Compound	Space group	Case	Theory	Result	experiment
Be$_2$SnF$_6$	C2	-	r2SCAN+rVV10	density 3.59 g/cm³; energy above competing phases 27 meV/atom; cohesive energy 4.98 eV/atom	-
SnGeSe$_4$	P2/m	2D slab, 4 layers	PBE+D3(BJ)	cleavage energy 0.4 J/m²	-
WNi$_2$Os$_3$	Pm	-	DFT-PBE	density 17.94 g/cm³; energy above competing phases 26 meV/atom; cohesive energy 7.23 eV/atom; states at Fermi level 0.65 per eV per atom	-
cubic BaNbO$_3$	-	-	DFT-PBEsol	volume 14 Å³ per atom	volume = 13.18 Å³/atom (diffraction)
Zr$_2$TaC$_2$N	P$\bar{3}$m1	-	DFT-PBEsol	volume 12 Å³ per atom	-
AgBiPCl	R3m	2D slab, 2 layers	PET-MAD-S 1.6+D3(BJ) (machine-learned potential)	cleavage energy 0.9 J/m²	-
BaSrMoO$_4$	I4mm	-	PET-OMat-S (machine-learned potential)	volume 16 Å³ per atom	-
GaSb with 10^18.5 silicon dopant atoms per cubic centimetre, synthesized at 400 °C with the anion share set to 0.5	-	-	VASP (PBEsol with hybrid band edges)	log10 of the holes per cm³ 18.50; log10 of the compensating charge per cm³ 15.21; log10 of the solubility per cm³ 18.97; supersaturation -0.129 eV	-